formula	volume of the unit cell (measured) [Å³]
Mg2SiO4 (Imma, Z = 8, diffraction)	538.3
Na6Mg2C4SO16 (Fd-3m, Z = 8, diffraction)	2686